DFT results

When V2Mn2FeAl [Cmcm] is calculated with PBEsol+DMFT, the Sommerfeld coefficient γ is 56.430 mJ/(mol K²).
We ran PBEsol+DMFT on W2VSi6 [Fmmm] and found that its Sommerfeld coefficient γ is 7.434 mJ/(mol K²).
When the Co2C(110) surface [Pnnm] (thickness t = 9.1 Å) is calculated with PBEsol+DMFT, the Sommerfeld coefficient γ is 22.221 mJ/(mol K²).
We ran PBEsol+DMFT on NbIr2Ga [I4/mmm] and found that its Sommerfeld coefficient γ is 3.168 mJ/(mol K²).
We ran PBEsol+DMFT on La4NiPt3Si4 [C2] and found that its Sommerfeld coefficient γ is 20.40 mJ/(mol K²).
When VFeGaC [P63mc] is calculated with PBEsol+DMFT, the Sommerfeld coefficient γ is 32.428 mJ/(mol K²).
We ran PBEsol+DMFT on TiTa3 [P4/nmm] (with the lattice vectors of TiV3) and found that its Sommerfeld coefficient γ is 12.716 mJ/(mol K²).
When VTi2Pt2S10 [P-3m1] is calculated with PBEsol+DMFT, the Sommerfeld coefficient γ is 35.18 mJ/(mol K²).
When the V2Fe3Al(101) surface [P4/mmm] (thickness t = 10.8 Å) is calculated with PBEsol+DMFT, the Sommerfeld coefficient γ is 31.824 mJ/(mol K²).
We ran PBEsol+DMFT on CoPtAl2 [P1] and found that its Sommerfeld coefficient γ is 10.236 mJ/(mol K²).
We ran PBEsol+DMFT on Sc3IrRhPb [P4mm] and found that its Sommerfeld coefficient γ is 6.660 mJ/(mol K²).
When BaCo6As2 [P4/mmm] ((001) biaxial strain, ε = +0.8%) is calculated with PBEsol+DMFT, the Sommerfeld coefficient γ is 133.02 mJ/(mol K²).
We ran PBEsol+DMFT on FeCoGa2 [C2/m] and found that its Sommerfeld coefficient γ is 13.832 mJ/(mol K²).
When RuNi3 [Pm-3m] is calculated with PBEsol+DMFT, the Sommerfeld coefficient γ is 26.000 mJ/(mol K²).
When the Ni3Ge2(0001) surface [R-3m] (thickness t = 18.3 Å) is calculated with PBEsol+DMFT, the Sommerfeld coefficient γ is 8.275 mJ/(mol K²).
We ran PBEsol+DMFT on Cr5Ir [P4/mmm] (under biaxial strain of +3% in the (001) plane, other dimensions fixed) and found that its Sommerfeld coefficient γ is 22.986 mJ/(mol K²).
When Tl2CuCl2Br2 [I4/mmm] (+2% biaxial strain in the (110) plane, other dimensions held) is calculated with PBEsol+DMFT, the Sommerfeld coefficient γ is 16.555 mJ/(mol K²).
We ran PBEsol+DMFT on SrTiSb [I4/mmm] ((110) biaxial strain, ε = -0.5%) and found that its Sommerfeld coefficient γ is 13.737 mJ/(mol K²).
We ran PBEsol+DMFT on the (10-10) surface of Ti6N2O [P-31m] (8.9 Å film) and found that its Sommerfeld coefficient γ is 19.107 mJ/(mol K²).
We ran PBEsol+DMFT on Hf2FeCo6 [C2/m] ((010) biaxial strain, ε = +2%) and found that its Sommerfeld coefficient γ is 109.71 mJ/(mol K²).
We ran PBEsol+DMFT on V2Cr4C3N3 [P3m1] and found that its Sommerfeld coefficient γ is 12.84 mJ/(mol K²).
We ran PBEsol+DMFT on CoNi2 [I4/mmm] (-1% biaxial strain in the (001) plane) and found that its Sommerfeld coefficient γ is 70.20 mJ/(mol K²).
When Pd7Zn [Fm-3m] (with the lattice vectors of Au7Zn) is calculated with PBEsol+DMFT, the Sommerfeld coefficient γ is 35.512 mJ/(mol K²).
Experimentally, NbS2 (P63/mmc) has a Sommerfeld coefficient of 18.39 mJ/(mol K²) (below 10 K, from the heat capacity, on a polycrystal). When 1T-NbS2 (uniaxial strain ∥ [11-20]: +2%) is calculated with PBEsol+DMFT, the Sommerfeld coefficient γ is 5.514 mJ/(mol K²).